DFT results

Within r²SCAN+rVV10, Pmmn Cu3Al(100) on P3221 SiO2(01-11) is found to have a shortest distance across of 1.82 Å and an interface dipole of 0.17 eV.
CoFe in C2/m (+3% biaxial strain in the (001) plane) was studied in DFT-PBEsol (remark: doubtful), where its net magnetic moment equals 0.7 μB per atom. In the lab, unstrained Fe0.5Co0.5 (Pm-3m) shows a saturation moment per atom of 2.42 μB (magnetization).
Within r²SCAN+U+rVV10, Rb2MnCl4 in I4/mmm is found to have a vibrational free energy (50 K) of 21 meV/atom, a vibrational free energy (100 K) of 15 meV/atom, a vibrational free energy (200 K) of -12 meV/atom, a vibrational free energy (298 K) of -51 meV/atom, a vibrational free energy (600 K) of -213 meV/atom and a vibrational free energy (1000 K) of -488 meV/atom.
A sheet of AmOBr (+0.75% biaxial strain in its plane) was studied in PBEsol+U, where its electron affinity equals 4.8 eV.
A vacant Se site in alpha-BaCu2Se2 (site 4c at 0.34 0.25 0.46) was studied in DD-RSH-CAM (remark: further charges may be stable), where its transition level above valence band (+2/0) equals 0.72 eV, its transition level below conduction band (+2/0) equals 1.38 eV, its transition level above valence band (0/-1) equals 1.78 eV and its transition level below conduction band (0/-1) equals 0.32 eV.
Electrons in rhombohedral YScN2 in R-3m, No. 166 was studied in HSE06+SOC, where its Seebeck coefficient at 600 K (doping 1e+18 per cm³) equals -538 μV/K, its Seebeck coefficient at 600 K (doping 1e+19 per cm³) equals -341 μV/K, its Seebeck coefficient at 600 K (doping 1e+20 per cm³) equals -159 μV/K and its Seebeck coefficient at 600 K (doping 1e+21 per cm³) equals -45 μV/K.
Within the study of a defect (r²SCAN, against HSE06's band edges), a H interstitial defect in tetragonal Be4PoTe3 in I-42m, No. 121 is found to have a defect's formation energy in mid-gap, under the growth that favours it of 1.66 eV.
Within DFT (r2SCAN), tetragonal VCuGe2 in P4/nmm, No. 129 is found to have a mean Bader basin volume (V) of 10.7 Å³, a mean Bader basin volume (Cu) of 12.1 Å³ and a mean Bader basin volume (Ge) of 16.4 Å³.